| compound | space group | system | method | result | lab value |
|---|---|---|---|---|---|
| GdCuO$_{3}$ | No. 167 | - | DFT-PBEsol | lattice constant a 5.435 Å; lattice constant c 12.52 Å; density 8.358 g/cm³; mean distance to the nearest neighbour 2.004 Å | - |
| ordered CdS0.25Se0.25Te0.5 | R3m | ε_biax = +1% in the (0001) plane | DFT-HSE06 | lattice constant a 4.490 Å; lattice constant c 43.31 Å; density 5.376 g/cm³; mean distance to the nearest neighbour 2.686 Å; shortest distance from Se to its first shell of neighbours 2.656 Å; longest distance from Se to its first shell of neighbours 2.711 Å | - |
| Ni$_{2}$InSn | No. 25 | Cu substitutional on Ni (site 1 of 4), 1 in 12 | DFT-r2SCAN | lattice constant a 4.382 Å; lattice constant b 5.226 Å; lattice constant c 8.955 Å; mean distance from the doped site to its 10 nearest neighbours 2.638 Å; change in volume per atom 0.606 % | - |
| W$_{2}$B | No. 140 | - | DFT-PBEsol | lattice constant a 5.536 Å; lattice constant c 4.751 Å; density 17.27 g/cm³; mean distance to the nearest neighbour 2.374 Å | a = 5.564, c = 4.74 Å (tabulated value quoted from Samsonov et al.), density 17.09 g/cm³ (tetragonal, theoretical (X-ray) density) |
| pyrochlore Lu$_{2}$Pt$_{2}$O$_{7}$ | - | -3.6% biaxial strain in the (111) plane | DFT-r2SCAN | lattice constant a 9.974 Å; density 11.44 g/cm³; mean distance to the nearest neighbour 2.032 Å; shortest distance from O to its first shell of neighbours 1.982 Å; longest distance from O to its first shell of neighbours 2.212 Å; strain normal to the (111) plane 3.056 % | - |
| ZrTeSe | P1 | - | DFT-PBEsol | lattice constant a 3.714 Å; lattice constant b 5.707 Å; lattice constant c 7.322 Å; density 7.068 g/cm³; mean distance to the nearest neighbour 2.800 Å | - |
| HfZrV$_{2}$Se$_{8}$ | No. 10 | - | rev-vdW-DF2 | lattice constant a 6.215 Å; lattice constant b 3.594 Å; lattice constant c 12.00 Å; density 6.215 g/cm³; mean distance to the nearest neighbour 2.593 Å; β of the conventional cell 90.02 ° | - |
| VTiTaGe$_{3}$ | No. 44 | - | DFT-r2SCAN | lattice constant a 3.640 Å; lattice constant b 5.149 Å; lattice constant c 10.85 Å; density 8.129 g/cm³; mean distance to the nearest neighbour 2.539 Å; shortest distance from Ge to its first shell of neighbours 2.490 Å | - |
| ScGaN$_{2}$ | No. 12 | - | DFT-r2SCAN | lattice constant a 10.24 Å; lattice constant b 3.093 Å; lattice constant c 5.350 Å | - |
| CsSnFBr$_{2}$ | No. 11 | at 6 GPa | DFT-HSE06 | lattice constant a 8.031 Å; lattice constant b 4.136 Å; lattice constant c 8.163 Å; density 5.510 g/cm³; mean distance to the nearest neighbour 2.552 Å; shortest distance from Br to its first shell of neighbours 2.891 Å | - |
| LaMnSbO$_{6}$ | No. 149 | +1% biaxial strain in the (0001) plane | DFT-PBEsol | lattice constant a 5.174 Å; lattice constant c 5.122 Å; density 5.756 g/cm³; mean distance to the nearest neighbour 1.978 Å; shortest distance from Mn to its first shell of neighbours 1.909 Å; longest distance from Mn to its first shell of neighbours 1.909 Å | - |
| Ti$_{2}$V$_{2}$W$_{3}$ | No. 166 | - | DFT-r2SCAN | lattice constant a 4.428 Å; lattice constant c 18.83 Å | - |
| Ga$_{4}$AlP$_{2}$As$_{3}$ | No. 160 | +1.5% biaxial strain in the (0001) plane | DFT-HSE06 | lattice constant a 4.016 Å; lattice constant c 48.16 Å; density 4.388 g/cm³; mean distance to the nearest neighbour 2.419 Å; shortest distance from P to its first shell of neighbours 2.370 Å; longest distance from P to its first shell of neighbours 2.431 Å | - |
| SrMg$_{5}$Pd$_{2}$ | No. 71 | - | DFT-r2SCAN | lattice constant a 4.334 Å; lattice constant b 8.156 Å; lattice constant c 10.35 Å; density 3.829 g/cm³; mean distance to the nearest neighbour 2.755 Å; shortest distance between two atoms 2.596 Å | - |
| orthorhombic MnAl$_{6}$ | - | - | DFT-r2SCAN | lattice constant a 7.475 Å; lattice constant b 6.398 Å; lattice constant c 8.724 Å; density 3.452 g/cm³; mean distance to the nearest neighbour 2.480 Å | a = 7.552, b = 6.498, c = 8.87 Å (on the paper's own axes), density 3.307 g/cm³ (X-ray) |
| CuIn4AlO8 | F-43m | - | DFT-r2SCAN | lattice constant a 8.871 Å | - |